When cubic double perovskite strontium nickel molybdate is calculated with HSE06, the calculated electronic band gap is 3.60 eV. In experiments on Sr2NiMoO6 (I4/m), the band gap is 2.1 eV (nanostructure, optical absorption). When the (010) surface of Ac3GeS2 [Immm] is calculated with r2SCAN, the work function is 2.34 eV. We ran vdW-DF3-opt1 on a two-dimensional structure of MoSeTe [P6_3mc] (2 layers) (remark: doubtful) and found that its surface electron affinity is 4.97 eV. We ran r²SCAN+rVV10 on Ba2Pd2Sb [C2/c] and found that its volume-normalised absorption cross-section of a small spherical particle in water over 400–700 nm is 17 μm²/μm³ and its volume-normalised absorption cross-section of a small spherical particle in water over 700–1350 nm is 6.0 μm²/μm³.